AuLaBaS3 in Cmcm, hole-type charge carriers; HSE06 + SOC; highest power factor over relaxation time (with a coefficient of at least 100 microvolt per K, 300 K): 5.5 ×10¹⁰ W/(m K² s)
ScNi3Cu2 in R3m, (20-25) surface, no spin; r2SCAN; surface energy: 2.16 J/m²
Mg6ZnSb in Amm2; r2SCAN; volume: 21.6 Å³ per atom
MnSrSb2 in P4/nmm; r2SCAN; largest atomic moment: 4.16 μB; magnetisation: 0.00 T; size of the spin polarisation at Fermi level: 0.00 %; lead of parallel spins over the best other order: -316 meV per magnetic atom; vs measured: MnSrSb2 (orthorhombic Pnma): ordered moment = 4 μB (single crystal, for Mn, 80 K, single-crystal neutron diffraction)
Au3Ag4Pt in C2/m; r2SCAN; interband ε2 (0.5 eV): 45; interband ε2 (0.75 eV): 29; interband ε2 (1 eV): 14; interband ε2 (1.25 eV): 12; interband ε2 (1.5 eV): 10; interband ε2 (2 eV): 8.9
Ba4Se2BrCl3 in Cm, cell parameters taken from Sr4Se2BrCl3; PBEsol; lowest optical phonon at the zone centre (negative if imaginary): 32.51 cm⁻¹; mean electronic relative permittivity: 4.272; long-wavelength refractive index (mean over directions): 2.067
face-centered cubic Pt (110)/cubic Rb3AuO (110) junction; r²SCAN+rVV10; shortest distance across: 1.91 Å; interface dipole: 4.24 eV
KBaCu2Sb2 in P21/c; r²SCAN+rVV10; formation energy: -0.56 eV per atom
Zr3Ru5B2 in P4/mbm; r2SCAN; mean Bader basin volume (Zr): 12.6 Å³; mean Bader basin volume (Ru): 17.5 Å³; mean Bader basin volume (B): 8.0 Å³
InBiCa2O6 in R-3; r2SCAN; shear modulus: 59.3 GPa; Young's modulus: 153 GPa; Poisson ratio: 0.29; density: 6.10 g/cm³; hydrostatic bulk modulus: 118 GPa; universal anisotropy index: 0.22
Ir2Zr3Y in Pmc21, Ir-193 Moessbauer spectrometry; r2SCAN; mean isomer shift against Ir metal: 2.40 mm/s
langasite-type Ba3Zn3TeO14P2; r2SCAN; highest polar longitudinal frequency: 1099 cm-1
cubic Hf3N4 in I-43d, hole-type charge carriers; HSE06 + SOC; highest power factor over relaxation time (with a coefficient of at least 100 microvolt per K, 600 K): 18 ×10¹⁰ W/(m K² s)
Bi2MnS4 in C2/m, (31-2) surface, ending in S over Bi, S and BiS2; r2SCAN; outer atoms move out from slab middle (S): 0.05 Å
Sr7HfB6O18 in R-3, La_Sr center, at (0, 0, 0) on Wyckoff site 3a, growth optimized to form this defect; r²SCAN with HSE06 band edges (remark: further charges may be stable); formation energy with Fermi level in mid gap: -0.49 eV
ZnCuFe in Pbcm; r2SCAN; field gradient Vzz (Zn): -1.72 ×10²¹ V/m²; field gradient's asymmetry (Zn): 0.61; quadrupole coupling size (Zn): 5.07 MHz; highest NQR line (Zn): 1.43 MHz